Computed values

| formula | space group | functional | result | expt. |
|---|---|---|---|---|
| Co6ZnP4 | P-6m2 | r²SCAN | E_hull 25 meV/atom; cohesion energy 4.35 eV/atom; N(EF) 0.34 per eV per atom; bare Sommerfeld coefficient 8.7 mJ/(mol K²); calculated density 7.41 g/cc | - |
| barium fluorosilicate (BaSiF6) | R-3m | GGA-PBEsol | mean linear thermal expansivity at 300 K 19.33 ppm/°C; in-plane (⊥ c) coefficient of linear thermal expansion at 300 K 15.70 ppm/°C; linear thermal expansion coefficient parallel to the c axis at 300 K 26.61 ppm/°C; thermodynamic Grüneisen parameter γth at 300 K 1.412; isobaric heat capacity at 300 K 159.76 J/(mol K); entropy at 298.15 K 182.96 J/(mol K) | standard entropy 163 J/(mol K) (295 K, standard-value table reproduced from Lange's Handbook) |